## Ti-Rh-Cu-Ga compound TiRhCuGa in F-43m, No. 216, -1.2% biaxial strain in the (111) plane
r2SCAN meta-GGA results
lowest zone-center optical phonon frequency (negative if imaginary): 111.7 cm⁻¹

## hafnium tantalum nickel silicide HfTaNi4Si4 in Cmmm, No. 65
optPBE-vdW results
lowest zone-center optical phonon frequency (negative if imaginary): 87.82 cm⁻¹

## HgSnS in Pmn21
DFT (PBEsol) results
lowest zone-center optical phonon frequency (negative if imaginary): 14.07 cm⁻¹

## Mg3ZnGe2O8 in R-3m
r2SCAN meta-GGA results
lowest zone-center optical phonon frequency (negative if imaginary): 146.4 cm⁻¹
relative permittivity εr (electronic contribution, averaged over directions): 3.404
zero-frequency electronic refractive index (directional average): 1.845
birefringence (ne − no): -0.034

## yttrium vanadium oxide YVO4 in I41/amd, No. 141, +1.5% uniaxial strain along [001]
DFT (PBEsol) results
lowest zone-center optical phonon frequency (negative if imaginary): 91.50 cm⁻¹
average lattice thermal conductivity at 300 K: 6.696 W m-1 K-1
lattice thermal conductivity κ⊥ (normal to c) at 300 K: 5.923 W m-1 K-1
lattice thermal conductivity in the c direction at 300 K: 8.241 W m-1 K-1
directionally averaged lattice thermal conductivity at 300 K without isotope scattering: 6.703 W m-1 K-1
observed: YVO4 (I41/amd): thermal conductivity = 7 W/(m K) (single crystal, along a, undoped, approximate literature average), thermal conductivity = 9.5 W/(m K) (single crystal, along c, undoped, approximate literature average); unstrained YVO4 (I41/amd): thermal conductivity = 8.9 W/(m K) (in the basal plane, 295 K, quasi-one-dimensional flash method)

## CsRbAuF6 in Cm
r2SCAN meta-GGA results
lowest zone-center optical phonon frequency (negative if imaginary): 59.90 cm⁻¹

## zinc cadmium aluminum iodide ZnCdAl2I8 in P1, No. 1
SevenNet-l3i5+D3(BJ) (machine-learned potential) results
lowest zone-center optical phonon frequency (negative if imaginary): 22.59 cm⁻¹

## Cd2Be2STe3 in P3m1, No. 156
DFT (PBEsol) results
lowest zone-center optical phonon frequency (negative if imaginary): 19.26 cm⁻¹

## ferroelectric LiNbO3 in R3c, No. 161, +2.4% uniaxial strain along [0001]
DFT (PBEsol) results
lowest zone-center optical phonon frequency (negative if imaginary): 149.5 cm⁻¹
average lattice thermal conductivity at 300 K: 3.834 W m-1 K-1
lattice thermal conductivity κ⊥ (normal to c) at 300 K: 3.409 W m-1 K-1
lattice thermal conductivity in the c direction at 300 K: 4.684 W m-1 K-1
directionally averaged lattice thermal conductivity at 300 K without isotope scattering: 3.839 W m-1 K-1
observed: unstrained LiNbO3 (R3c): thermal conductivity = 4.6 W/(m K), thermal conductivity = 4.5 W/(m K) (single crystal, in the basal plane, 300 K), thermal conductivity = 4.4 W/(m K) (single crystal, along c, 300 K)

## Li-Lu-Pd-Sn compound LiLuPdSn in F-43m, No. 216, on the lattice of LiLuNiSn
SG4 results
lowest zone-center optical phonon frequency (negative if imaginary): 161.2 cm⁻¹

## potassium aluminum tin oxide KAlSnO4 in I-4, No. 82
HSE06 hybrid DFT results
lowest zone-center optical phonon frequency (negative if imaginary): 91.37 cm⁻¹

## rubidium silver calcium hydride RbAgCaH4 in I4mm, No. 107
BLYP results
lowest zone-center optical phonon frequency (negative if imaginary): -496.9 cm⁻¹